1. rock-salt SrSe (Fm-3m), -1.6% uniaxial strain along [110]: GW (G₀W₀@PBE) calculated Eg 3.38 eV [experiment: unstrained SrSe (Fm-3m): band gap 3.81 eV (single crystal, optical spectra)]
2. Sr3NiScO6 (C2/c, No. 15): r2SCAN+U net spin moment 0.09 Bohr magnetons per atom
3. Hf4NbN5 (I4/mmm, No. 139), (001) in-plane biaxial strain of +4.5%, no out-of-plane cell relaxation: PET-OMat-S (machine-learned potential) strain energy per atom 82.03 meV per atom, average in-plane stress (tensile positive) 22.43 GPa
4. InAuPdSb (P3m1, No. 156), fixed InAuCuSb cell: r2SCAN density of states N(E) averaged over approximately EF ± 0.2 eV 0.399 states/eV per atom, avg. Fermi velocity vF 7.907 10⁵ m/s
5. K4GaCr2F12 (I41md, No. 109): r2SCAN V/N 14.3 A^3/atom
6. LiGaGe (P63mc, No. 186): PBEsol length of lattice vector a 4.172 angstrom, unit-cell edge length c 6.733 angstrom, mass per unit volume 4.886 g/cm³, average distance from each atom to its closest neighbor 2.591 angstrom [experiment: a = 4.17, c = 6.78 Å (hexagonal, X-ray diffraction), density 4.84 g/cm³ (hexagonal, from lattice constants)]
7. LiGeBO4 (I-4, No. 82): PBEsol, fully quasi-harmonic fully quasi-harmonic average linear thermal expansivity at 300 K using the PBEsol functional 8.2 10⁻⁶/K
8. Sc2CrNbN4 (P63/mmc, No. 194): r2SCAN maximum on-site magnetic moment 2.35 μB, saturation magnetization 0.00 T, Fermi-level spin polarization magnitude 0.0 %, lowest energy among non-FM spin configurations, referenced to FM -87 meV per magnetic atom
9. CoPd2Hg (I4/mmm, No. 139): PBEsol V/N 14.8 A^3/atom
10. ScRuAs (P-62m): r2SCAN mass per unit volume 7.57 g/cm³, signed distance to the hull of all other phases (positive above) -1 meV per atom, cohesive energy 5.46 eV atom⁻¹, total DOS at the Fermi energy 0.31 per eV per atom
11. NaCuZr2F11 (P-1): r2SCAN mass per unit volume 3.78 g/cm³, signed distance to the hull of all other phases (positive above) 13 meV per atom, cohesive energy 5.21 eV atom⁻¹
12. YBiCu2S4 (Pm): r2SCAN V/N 20.9 A^3/atom
13. Mo2S3Te (Cm, No. 8), nanosheet, number of layers: 1: r2SCAN+D3(BJ) cleavage energy 0.46 J m-2
14. Rb2BaBeI6 (Cmc21): r2SCAN mass per unit volume 3.78 g/cm³, signed distance to the hull of all other phases (positive above) 34 meV per atom, cohesive energy 2.99 eV atom⁻¹
15. L12 NbRh3: PBE single-crystal elastic constant C44 181.5 GPa, Poisson's ratio (Voigt–Reuss–Hill average) 0.255, polycrystalline longitudinal sound velocity 6.319 km/s, polycrystalline shear wave velocity 3.624 km/s, Debye temperature from elastic constants 488.8 K
16. rock-salt TiC, ε_biax = -0.8% in the (001) plane: PBEsol 300 K lattice-scattering resistivity in the basal plane 11.54 micro-ohm cm, ρph(300 K) along c 12.22 micro-ohm cm, electron-phonon coupling parameter 0.192, conduction-electron mean free path at 300 K 23.34 nm [experiment: unstrained TiC (Fm-3m): resistivity 70 μΩ cm (ceramic, 293 K); unstrained TiC (NaCl type, Fm-3m): resistivity 50 μΩ cm]